First-principles data

Compound & Space group & Functional & Remark & Formation energy per atom [eV/atom] & measured \\
\hline
Hf2Ni5Cu2 & C2/m & DFT (r2SCAN) & - & -0.36 & - \\
MgGa2GeN4 & R-3 & DFT (r2SCAN) & - & -0.39 & - \\
Mg5Pd4Al4 & I4/m & DFT (r2SCAN) & - & -0.56 & - \\
cubic ZnIn2S4 & Fd-3m & DFT (r2SCAN) & - & -0.83 & - \\
AuZn4Ga & Imma & DFT (r2SCAN) & - & -0.07 & - \\
Nb5W4Fe & P4/mmm & DFT (r2SCAN) & - & -0.01 & - \\
AgAl5 & Pmmm & DFT (r2SCAN) & - & 0.03 & - \\
NbRh3Ga2 & P4/mmm & DFT (LDA) & doubtful: it includes the strain energy of another functional's geometry & -0.66 & - \\
NaTl3Mn2Cl8 & P-3m1 & r²SCAN+U+rVV10 & - & -1.44 & - \\
NiMn31N32 & I4/mmm & DFT (r2SCAN) & - & -0.56 & - \\
Mg7Ga & P-6m2 & hybrid DFT (HSE06) & - & -0.03 & - \\
Sc3CuAu2In3 & P-62m & DFT (r2SCAN) & - & -0.68 & - \\
Fe2TiO5 & Pc & r²SCAN+U & - & -2.24 & Fe2TiO5 (pseudobrookite, Cmcm): formation enthalpy -1753.5 kJ/mol (298 K) \\
Sc6Cu3Ga & P4/nmm & DFT (r2SCAN) & - & -0.29 & - \\
monoclinic Ba2TiO4 & - & vdW-DF3-opt2 & - & -3.25 & formation enthalpy -3.321 eV per atom \\
CuUCl6 & Cm & r²SCAN+rVV10 & - & -1.68 & - \\
Pt5Zn2Al & Pbam & DFT (r2SCAN) & - & -0.67 & - \\
Sr3Au2Sn2 & C2/m & DFT (r2SCAN) & - & -0.78 & - \\
BaGdAgSeS2 & Cmcm & r²SCAN+rVV10 & - & -1.85 & - \\
ZnGe2P2 & I41/amd & r²SCAN+rVV10 & - & -0.17 & - \\
Al2ZrN3 & Immm & DFT (r2SCAN) & - & -1.33 & - \\
Ti3Pd3GeSi2 & P-62m & hybrid DFT (HSE06) & doubtful: it includes the strain energy of another functional's geometry & -0.87 & - \\
Cu2Sn3SiN4 & P21 & r²SCAN+rVV10 & - & -0.17 & - \\
CaY2CuAu2In3 & Amm2 & DFT (r2SCAN) & - & -0.73 & - \\
CsPb(BF4)Br2 & P-4m2 & r²SCAN+rVV10 & - & -2.52 & - \\
VFe3As4 & Pm & DFT (r2SCAN) & - & -0.21 & - \\
LiTi3O6 & C2/m & DFT (r2SCAN) & - & -3.16 & - \\
YMg14Cu & P-6m2 & DFT (r2SCAN) & - & 0.03 & - \\
IrI3 & R-3 & hybrid DFT (HSE06) & doubtful: it includes the strain energy of another functional's geometry & -0.40 & - \\
Nb2CAs MAX phase & P63/mmc & MS2 & - & -0.71 & - \\
tetragonal spinel ZnMn2O4 & - & DFT (r2SCAN) & - & -1.99 & formation enthalpy -1337 kJ/mol (hetaerolite, 298.15 K) \\
InGa4N5 & I-4m2 & DFT (r2SCAN) & - & -0.50 & - \\